DFT results

r2SCAN predicts that ditungsten trinitride (space group No. 167) has a formation energy of -0.56 eV atom⁻¹.

r2SCAN gives Al5Cu6 (space group No. 65) a formation energy of -0.15 eV atom⁻¹.

r2SCAN predicts that lead metaniobate (space group No. 60) has a formation energy of -2.54 eV atom⁻¹.

r2SCAN predicts that InGa3As3Sb (space group P3m1) has a formation energy of -0.34 eV atom⁻¹.

r2SCAN gives AgCuF8Na2 (space group No. 2) a formation energy of -1.99 eV atom⁻¹.

LDA predicts that Pd2Si2Y (space group No. 139) has a formation energy of -1.03 eV atom⁻¹.

r2SCAN predicts that GaPt2SbZr2 (space group No. 122) has a formation energy of -1.14 eV atom⁻¹.

r2SCAN gives BSe3Y4 (space group No. 166) a formation energy of -1.59 eV atom⁻¹.

r2SCAN+rVV10 predicts that F8Fe2Hf (space group No. 121) has a formation energy of -3.16 eV atom⁻¹.

PBEsol predicts that HfPd (space group No. 51) has a formation energy of -0.63 eV atom⁻¹. Experiment gives HfPd (Cmcm) a formation enthalpy of -134.8 kJ/mol (high-temperature mixing calorimetry at 1400 K).

PBEsol predicts that CdPb3Te4 (space group No. 12) has a formation energy of -0.34 eV atom⁻¹.

r2SCAN gives Al4Ca3Si2 (space group No. 189) a formation energy of -0.40 eV atom⁻¹.